First-principles data

Q: What does r2SCAN+rVV10 give for the (001) face of LiBa2N (P4_2/nmc) (BaN-terminated, with Ba beneath)?
A: The E_surf is 0.34 J/m2.

Q: What does r2SCAN meta-GGA give for Ce3PuO8 (R-3m)?
A: The separation of the two highest valence bands in the VBM spin channel is 0.14 eV.

Task: estimate the r2SCAN+rVV10 result for riotintoite (Al(SO4)(OH)·3H2O).
Answer: 2p-projected electron count per O site in the occupied bands 5.0 and occupied O 2p band centre relative to the VBM -3.22 eV

Q: What does SG4 give for MgCd4Te5 (R3m) (+2.25% uniaxial strain along [1-100], other dimensions held)?
A: The strain energy E_s is 2.865 meV/atom and the σ (uniaxial, tension positive) is 1.339 GPa.

Task: estimate the r2SCAN meta-GGA result for the (113) face of MgPt5Si (P4/mmm).
Answer: E_surf 1.80 J/m2

Task: estimate the rVV10 result for TiPb2S3Se3 (P3m1) (on the lattice of TiSn2S3Se3).
Answer: mean density of states in a window of roughly ±0.2 eV centred on E_F 0.464 states/eV per atom

Task: estimate the r2SCAN+rVV10 result for Cs2LiRuCl6 (P-3m1) (at 300 K).
Answer: ω at 50% κ_ph accumulation 33 cm-1 and ω at 90% κ_ph accumulation 144 cm-1

Task: estimate the r2SCAN meta-GGA result for DyAl3(BO3)4 (R32).
Answer: effective mass of electrons 3.00 m_e

Q: What does r2SCAN with HSE06 band edges give for Si vacancy in NaSi (C2/c) (site 8f at 0.06 0.2 0.69, in the growth that favours it most)?
A: The formation energy with the Fermi level at midgap is 1.12 eV.

Task: estimate the DD-RSH-CAM with spin-orbit coupling result for ferroelectric tin thiohypodiphosphate (on the r2SCAN structure).
Answer: theoretical lowest direct bandgap 3.19 eV

Task: estimate the r2SCAN meta-GGA result for ScHfCoSi2 (C2/m).
Answer: μ_0M 0.081 T and P(E_F) 20 %

Q: What does r2SCAN meta-GGA give for CaAc2PtO6 (P21/c)?
A: The ΔE_hull is 0.0 meV/atom, the cohesion energy is 5.96 eV atom⁻¹, the theoretical density is 9.06 g/cm^3 and the SOC-corrected formation energy is -2.782 eV atom⁻¹.

Measurements on BaZrF6 (Cmme) find a volume of 15.02 Å³/atom (293 K, diffraction).
Q: What does r2SCAN meta-GGA give for barium hexafluorozirconate (Fm-3m)?
A: The mean atomic volume is 24.5 Å^3/atom.

Q: What does r2SCAN meta-GGA give for Sc4Bi2PSe (P2/m)?
A: The density of states at the Fermi energy including spin-orbit interaction is 0.42 per eV per atom.

Q: What does r2SCAN meta-GGA give for GaSiF5 (Immm) (remark: has imaginary modes; without LO-TO splitting)?
A: The maximum zone-center phonon frequency (no LO-TO splitting) is 806 cm-1.

Q: What does r2SCAN meta-GGA give for LaRhGa3 (Cmcm)?
A: The R(450 nm) is 48 %, the R(550 nm) is 47 %, the R(633 nm) is 53 % and the R(650 nm) is 53 %.

Q: What does r2SCAN+U give for Fe2O(PO4) (C2/c)?
A: The lowest optic-mode frequency ω_opt,min is 100 cm-1.

Task: estimate the HSE06 hybrid DFT result for Ti4Mg3 (P6/mmm).
Answer: formation energy 0.37 eV atom⁻¹

Task: estimate the r2SCAN meta-GGA result for ScCo4Sb2 (P42/mnm).
Answer: ω_p 2.44 eV, RMS Fermi velocity 2.63 ×10⁵ m/s, electrical resistivity times electron MFP 27.8 ×10⁻¹⁶ Ω m², smallest intraband plasma frequency 1.76 eV, maximum plasma frequency 3.42 eV and resistivity scaling figure of merit ρλ for the best axis 14.7 ×10⁻¹⁶ Ω m²

Task: estimate the r2SCAN+rVV10 result for GaGeS (R-3m).
Answer: vibrational Helmholtz free energy at 50 K 38 meV/atom, vibrational Helmholtz free energy at 100 K 34 meV/atom, vibrational Helmholtz free energy at 200 K 17 meV/atom, vibrational Helmholtz free energy at 298 K -9 meV/atom, vibrational Helmholtz free energy at 600 K -133 meV/atom and vibrational Helmholtz free energy at 1000 K -356 meV/atom

Task: estimate the r2SCAN+rVV10 result for CdGa4Sb4S (R3m).
Answer: total magnetic moment per atom 0.00 Bohr magnetons per atom

Task: estimate the r2SCAN + SOC result for Na4IrO4 (I4/m).
Answer: MAE density 20.1 MJ/m³ and anisotropy energy E_ani 15 meV per magnetic atom

Task: estimate the r2SCAN meta-GGA result for Ba2RhPd (P2_1/m).
Answer: Im ε_inter at ħω = 3 eV 13 and Im ε_inter at ħω = 5 eV 3.9

Task: estimate the r2SCAN+rVV10 result for a self-trapped electron in BaLaAuSeS2 (Cmcm) (remark: no self-trapped carrier was found).
Answer: energy gain upon self-trapping 0.00 eV